Calculated properties

Q: What does GW (G0W0 from r²SCAN) give for Sr2InSbO6 (space group P21/c)?
A: The computed smallest direct band-gap energy E_g,dir is 4.18 eV, the Z factor at the valence band edge is 0.77, the quasiparticle residue at the bottom of the conduction band is 0.83, the computed SOC-corrected band gap is 4.14 eV and the computed lowest direct energy gap with spin–orbit effects is 4.19 eV.
In the lab, it shows a band gap of 4.2 eV (powder, diffuse reflectance).

Task: estimate the DFT (r2SCAN) result for the (001) surface plane of LiLu₂CuSe₄ (space group P2₁/c).
Answer: surface formation energy 0.54 J/m^2

Task: estimate the DFT (PBEsol) result for Nb₂AuC (space group R3m).
Answer: lowest optical-branch frequency at the BZ center (negative for an imaginary mode) 93.64 cm-1, phonon-limited basal-plane resistivity at 300 K 29.40 uOhm cm, c-axis ρ_e-ph at 300 K 38.32 uOhm cm, electron-phonon coupling parameter 0.681 and electron mean free path at 300 K 3.290 nm

Q: What does DFT (r2SCAN) give for BaCdBO₃F (space group P6̄) (with the lattice vectors of BaZnBO₃F)?
A: The static relative permittivity is 12.0.

Task: estimate the hybrid DFT (HSE06) result for a neutral vacancy on the sulfur sublattice (V_S) in Ti₆CoS₂ (space group P31m) (27-atom supercell, elemental reference states) (remark: doubtful: it includes the strain energy of another functional's geometry).
Answer: ΔE_f 5.40 eV

Q: What does DFT (r2SCAN) give for Na4Cd3PuO8 (space group R-3m)?
A: The effective mass of conduction electrons within the a–b plane is 6.3 m0 and the electron m* (∥ c) is 22 m0.

Q: What does HSE06+SOC give for Zr2Pd2InBi (space group I-42d)?
A: The undoped electrical conductivity over relaxation time along the a axis at 300 K is 6.6e-05 ×10¹⁸ per Ω m s, the undoped electrical conductivity over relaxation time along the a axis at 600 K is 0.046 ×10¹⁸ per Ω m s, the undoped electrical conductivity over relaxation time along the a axis at 900 K is 0.52 ×10¹⁸ per Ω m s, the conductivity-to-relaxation-time ratio (undoped, c direction, 300 K) is 5.8e-05 ×10¹⁸ per Ω m s, the conductivity-to-relaxation-time ratio (undoped, c direction, 600 K) is 0.043 ×10¹⁸ per Ω m s and the conductivity-to-relaxation-time ratio (undoped, c direction, 900 K) is 0.48 ×10¹⁸ per Ω m s.

Task: estimate the DFT (r2SCAN) result for RuIrGaAl (space group Pmmm).
Answer: lightness (L*) 67, a* (CIELAB colour) -3, yellowness (b*) -4 and C* (CIELAB color) 6

Task: estimate the r²SCAN+SOC result for holes in TaVO₅ (space group Pnma).
Answer: S (900 K, doping 1e+18 cm⁻³) 783 μV K⁻¹, S (900 K, doping 1e+19 cm⁻³) 584 μV K⁻¹, S (900 K, doping 1e+20 cm⁻³) 386 μV K⁻¹ and S (900 K, doping 1e+21 cm⁻³) 188 μV K⁻¹

Q: What does DFT (PBEsol) give for YNiSiN (space group P4/nmm)?
A: The V/N is 13.3 Å^3/atom.

Task: estimate the DFT (r2SCAN) result for Sr₃Pt₂P₃ (space group Cmcm).
Answer: average QTAIM atomic volume of Sr 18.5 Å³, average QTAIM atomic volume of Pt 26.0 Å³ and average QTAIM atomic volume of P 24.7 Å³

Task: estimate the r²SCAN shifted to the HSE06 gap result for pyrochlore Tm₂Sn₂O₇ (remark: 4f levels left out).
Answer: n(0) 1.93, high-frequency dielectric constant 3.73, index of refraction n for 589 nm light 1.96, Abbe number (ν_d) 44, photon energy at which the direct absorption coefficient reaches 1 μm⁻¹ 5.14 eV and computed offset of the absorption onset above the band gap 0.63 eV

Q: What does DFT (r2SCAN) give for the 193Ir Mössbauer spectrum of Sr2IrO5 (space group Pnma)?
A: The isomer shift at Ir nuclei with respect to a metallic Ir absorber is 0.96 mm/s.

Q: What does r²SCAN with HSE06 band edges give for a vacancy on the oxygen sublattice (V_O) in ilmenite MgTiO₃ (remark: further charges may be stable)?
A: The ε(+1/+2) − E_v is 3.61 eV, the E_c − ε(+1/+2) is 1.70 eV, the ε(0/+1) − E_v is 4.10 eV and the E_c − ε(0/+1) is 1.21 eV.

Q: What does DFT (r2SCAN) give for Sc₃Rh₂PdGa₃ (space group P6̄2m)?
A: The computed band gap is 0.00 eV.

Q: What does hybrid DFT (HSE06) give for the yttrium–phosphorus complex (Y_Hf–P_Si) in HfSiO₄ (space group I4₁/amd)?
A: The pair binding energy ((P_Si-Y_Hf)⁺¹ formed from P_Si⁺¹ + Y_Hf⁰, isolated defects minus complex) is 0.19 eV, the pair binding energy ((P_Si-Y_Hf)⁰ formed from P_Si⁺¹ + Y_Hf⁻¹, isolated defects minus complex) is 0.49 eV and the pair binding energy ((P_Si-Y_Hf)⁻² formed from P_Si⁻¹ + Y_Hf⁻¹, isolated defects minus complex) is 0.00 eV.

Q: What does DFT (r2SCAN) give for Cu12Mo3O16(SO4)5 (space group Pm)?
A: The computed smallest direct band-gap energy E_g,dir is 0.72 eV.

Task: estimate the r²SCAN+SOC result for electrons in SrB₂C₂ (space group I4/mcm) (remark: The undoped crystal's own electrons and holes change the coefficient by 10 μV/K or more up to 10¹⁸ per cm³ at 600 K and up to 10¹⁹ at 900 K, and the second set's often at heavier doping and lower temperature too. Those values, of which some even have their sign reversed, hang on the gap, and on giving electrons and holes the same relaxation time. r2SCAN usually makes a gap too narrow. HSE06 gives these bands a gap of 0.85 eV).
Answer: S (600 K, doping 1e+18 cm⁻³) -289 μV K⁻¹, S (600 K, doping 1e+19 cm⁻³) -398 μV K⁻¹, S (600 K, doping 1e+20 cm⁻³) -212 μV K⁻¹ and S (600 K, doping 1e+21 cm⁻³) -75 μV K⁻¹

Task: estimate the DFT (r2SCAN) result for Au₃O₄ (space group P2₁/c).
Answer: Au 5d orbital occupancy per atom 8.9, occupied Au 5d band centre relative to E_F -4.77 eV, O 2p orbital occupancy per atom 4.9 and occupied O 2p band centre relative to E_F -5.10 eV

Task: estimate the DFT (PBEsol) result for Sc₂GaN₃ (space group P3̄m1).
Answer: computed band gap 0.69 eV

Q: What does MEAM (force field) give for FeCo₈ (space group I4/mmm) (ε = +1.6% along [100], all other strain components zero)?
A: The ΔE vs. the undeformed cell is 2.854 meV/atom and the σ (uniaxial, tension positive) is 4.999 GPa.

Q: What does r²SCAN+U give for Fe₂P₂O₇·2H₂O (space group P2₁/c)?
A: The O 2p orbital occupancy per atom is 5.1 and the O 2p-band center vs. VBM (occupied states) is -5.12 eV.

Q: What does SevenNet-l3i5 (machine-learned potential) give for Ru₅Ni₄ (space group I4/mmm)?
A: The V/N is 12.6 Å^3/atom.

Task: estimate the LAK result for PtAu₃Al₈ (space group Pm3̄m).
Answer: formation energy per atom -0.52 eV atom⁻¹

Q: What does hybrid DFT (HSE06) give for P substituting for O in IrO2 (space group Pa-3) (1 in 16)?
A: The energy of substitution is 1.05 eV.

Task: estimate the DFT (r2SCAN) result for a random alloy of Hf₀.₉₅Sn₀.₀₅O₂ (space group P2₁/c).
Answer: ⟨d_NN(Hf–O)⟩ 2.15 Å and ⟨d_NN(Sn–O)⟩ 2.15 Å

Task: estimate the DFT (r2SCAN) result for Ba₃MgPa₂O₉ (space group P3̄m1).
Answer: electron density-of-states effective mass 16 m0, CB effective density of states at 300 K 1.6e+21 cm^-3, splitting between the lowest and second-lowest conduction bands 0.00 eV, effective mass (holes) 2.2 m0, m_dh* 4.1 m0 and effective DOS N_v (T = 300 K) 2.1e+20 cm^-3

Q: What does DFT (r2SCAN) give for SrMg₂(AsO₄)₂ (space group P1̄)?
A: The E_above_hull is 0.0 meV/atom, the E_coh per atom is 4.92 eV atom⁻¹ and the density is 4.12 g/cc.

Q: What does r²SCAN+U give for Mg₂CrWO₆ (space group P2₁/c)?
A: The shear modulus of elasticity is 96.8 GPa, the elastic modulus is 250 GPa, the Poisson ratio is 0.29, the density is 6.26 g/cc, the B is 196 GPa and the A^U is 0.14.

Task: estimate the DFT (r2SCAN) result for TiTaCr (space group Imma).
Answer: total magnetic moment per atom 0.00 μ_B/atom

Q: What does hybrid DFT (HSE06) give for LiSiB₆ (space group Cmce)?
A: The high-frequency dielectric constant is 7.46, the refractive index (RI) is 2.73, the birefringence is 0.048, the below-gap reflectance is 0.215 and the electronic polarizability is 11.5 Å³ per formula unit.

Q: What does DFT (r2SCAN) give for Ag₅(SeO₄)F₂ (space group Amm2)?
A: The intensity reflection coefficient at 450 nm is 9 %, the intensity reflection coefficient at 550 nm is 6 %, the intensity reflection coefficient at 633 nm is 5 % and the intensity reflection coefficient at 650 nm is 5 %.